Crystal  Space group  Functional  Remark  net magnetization [Bohr magnetons per atom]  experiment
USbTe  P4/nmm  r²SCAN+rVV10  -  0.91  saturation moment per atom 0.6433 μB (2 K, vibrating-sample magnetometry)
Co5Ni6Al  Pmmm  DFT-r2SCAN  -  1.05  -
NiPt5Rh2  I4/mmm  DFT-r2SCAN  -  0.37  -
Fr2OsO2F4  C2/m  DFT-r2SCAN  -  0.00  -
IrSb6O12  R-3  DFT-r2SCAN  -  0.00  -
La2ScTiO6  P2_1/c  r²SCAN+U  -  0.10  -
MoPt2Se4Te2  C2/m  DFT-HSE06  -  0.28  -
NiPbF6  R-3  revPBE0  -  0.25  -
AcUPu2O8  Pmmm  DFT-r2SCAN  -  0.75  -
Ba2Ca3O5  C2/m  r²SCAN+rVV10  -  0.00  -
FeCo4Al3  P4/mmm  DFT-r2SCAN  the magnetic order is undecided  0.68  -
Al5Sb3Te3  Pmm2  r²SCAN+rVV10  -  0.00  -